r²SCAN+U run on triclinic FeGeF6 [No. 2] finished: volume = 12.2 Å³/atom
PBEsol run on MgZn3S2Se2 [R3m], -1% uniaxial strain along [0001] finished: static permittivity = 9.0
r²SCAN+rVV10 run on monoclinic TlAuCl4 [No. 15] finished: energy above hull = 0.0 meV/atom, cohesive energy = 2.70 eV/atom, density = 5.56 g/cm³, formation energy with spin-orbit coupling = -0.772 eV/atom
r²SCAN+rVV10 with HSE06 band edges run on orthorhombic Ni2Si(001)/hexagonal AgCoO2(0001) stack (remark: this method failed a lab check: a barrier's change between two metals on one substrate) finished: electron barrier = 1.50 eV, hole barrier = 1.29 eV
BEEF-vdW run on cubic Ba2ZnSeO6 [No. 225], uniaxial strain ∥ [001]: +2.4% finished: energy relative to the unstrained cell = 0.887 meV/atom, uniaxial stress, positive in tension = 1.105 GPa
LDA run on orthorhombic perovskite YInO3, Hg_In, 1/8 substitution (remark: doubtful: it includes the strain energy of another functional's geometry) finished: substitution energy = 4.57 eV
r2SCAN run on tetragonal Mn2AlSi [No. 139] finished: absorption of a small sphere in water (400 to 700 nm) = 12 μm²/μm³, absorption of a small sphere in water (700 to 1350 nm) = 4.9 μm²/μm³
PBEsol run on rhombohedral Au2In2SnSb [No. 160] finished: lowest optical phonon at the zone centre (negative if imaginary) = 32.02 cm⁻¹
r²SCAN+SOC run on tetragonal Hf3TiN4 [No. 123], neutral V_N (next to 2 Hf and 4 Ti), 32-atom supercell finished: density of states within about 0.4 eV of the Fermi level = 0.333 states/eV per atom
r²SCAN+rVV10 run on triclinic La2Bi7O14 [No. 1] finished: volume = 17.2 Å³/atom
MACE-MPA-0 (machine-learned potential) run on tetragonal Ti2CrCo [No. 123] finished: energy of formation = -0.22 eV/atom
r²SCAN+SOC run on Bi2MgO6 [P42/mnm] (remark: The undoped crystal's own electrons and holes change the coefficient by 10 μV/K or more up to 10¹⁹ per cm³ at 300 K, up to 10²⁰ at 600 K and up to 10²⁰ at 900 K, and the second set's often at heavier doping and lower temperature too. Those values, of which some even have their sign reversed, hang on the gap, and on giving electrons and holes the same relaxation time. r2SCAN usually makes a gap too narrow. HSE06 gives these bands a gap of 1.09 eV) finished: undoped Seebeck coefficient (a, 300 K) = -212 μV/K, undoped Seebeck coefficient (a, 600 K) = -136 μV/K, undoped Seebeck coefficient (a, 900 K) = -117 μV/K, undoped Seebeck coefficient (c, 600 K) = -159 μV/K, undoped Seebeck coefficient (c, 900 K) = -136 μV/K
HSE06 run on trigonal Rb3Li2PuBr9 [No. 164] finished: theoretical band gap = 1.40 eV
r2SCAN run on LiAuTe [F-43m] finished: energy of formation = -0.62 eV/atom
PBEsol run on tetragonal K2MgBr2I2 [No. 139] finished: mean electronic relative permittivity = 3.312, long-wavelength refractive index (mean over directions) = 1.820, birefringence (extraordinary less ordinary index) = 0.032
r2SCAN run on monoclinic La2O2(SeO3) [No. 7] (remark: signs depend on the cell's orientation) finished: piezoelectric stress coefficient (e31) = 0.57 C/m², piezoelectric stress coefficient (e32) = 0.53 C/m², piezoelectric stress coefficient (e33) = 0.47 C/m², piezoelectric stress coefficient (e35) = 0.12 C/m²
r²SCAN+rVV10 run on monoclinic LaRuF7 [No. 14] finished: density = 4.92 g/cm³, energy above competing phases = 10 meV/atom, cohesive energy = 5.00 eV/atom
r²SCAN with HSE06 band edges run on vysotskite (PdS) [No. 84], Pd_i (remark: further charges may be stable) finished: unpaired electrons (charge +3) = 1, unpaired electrons (charge +1) = 1
r²SCAN+rVV10 shifted to the HSE06 gap run on triclinic C8H12FN7O3 [No. 2] finished: refractive index at long wavelengths = 1.76, electronic permittivity = 3.10, refractive index at 589 nm = 1.81, birefringence at long wavelengths = 0.447, birefringence at 589 nm = 0.498, Abbe number = 23
r2SCAN run on rhombohedral Li2BiIO6 [No. 148] finished: energy above hull = 13 meV/atom, cohesive energy = 3.59 eV/atom, density = 6.10 g/cm³, formation energy with spin-orbit coupling = -1.148 eV/atom
r2SCAN run on B2 MgTl [No. 221] finished: nearest neighbours (Mg–Tl) = 3.14 Å
r²SCAN+U run on orthorhombic Ca2CrO4Cl [No. 57] finished: volume = 15.2 Å³/atom; vs experiment: volume 15.31 Å³/atom (diffraction)
r²SCAN+rVV10 run on Bi3B5O12 [Pnma] finished: theoretical least direct gap = 4.05 eV, theoretical band gap with spin-orbit coupling = 3.44 eV
HSE06+SOC run on Sr3AlSb3 [Cmce], holes finished: Seebeck coefficient at 900 K (doping 1e+18 per cm³) = 453 μV/K, Seebeck coefficient at 900 K (doping 1e+19 per cm³) = 408 μV/K, Seebeck coefficient at 900 K (doping 1e+20 per cm³) = 219 μV/K, Seebeck coefficient at 900 K (doping 1e+21 per cm³) = 61 μV/K
r2SCAN run on CaLaMg4 [Imm2] finished: theoretical band gap = 0.00 eV
r²SCAN+rVV10 run on I-42d ZnSiAs2(110) on Pnma GdGaO3(001), fit 2 finished: work of separation = 1.58 J/m², shortest distance across = 1.72 Å, interface dipole = 1.29 eV
r²SCAN+SOC run on α-ScO(OH) finished: valence spin splitting = 0.00 meV, valence spin splitting coefficient α = 0.00 eV Å, conduction spin splitting = 0.00 meV, conduction spin splitting coefficient α = 0.00 eV Å
r²SCAN+rVV10 run on Pm-3m LaZn(100) on Fm-3m TiC(100) finished: work of separation = 2.43 J/m², shortest distance across = 1.99 Å, contact potential = -0.419 eV
r²SCAN+rVV10 run on Tl3Ce3PaS8 [R-3m] finished: theoretical band gap = 0.56 eV
r²SCAN+rVV10 run on C38H16Cl8O4S4 [P-1] finished: theoretical least direct gap = 0.15 eV
r2SCAN run on hexagonal Ti6RhSb2 [No. 189] finished: shear modulus = 66.4 GPa, Young's modulus = 171 GPa, Poisson ratio = 0.29, density = 6.54 g/cm³, hydrostatic bulk modulus = 132 GPa, universal anisotropy index = 0.17
r²SCAN+rVV10 run on tetragonal SrAg2Sb2 [No. 129] finished: reflectance (450 nm) = 44 %, reflectance (550 nm) = 37 %, reflectance (633 nm) = 32 %, reflectance (650 nm) = 30 %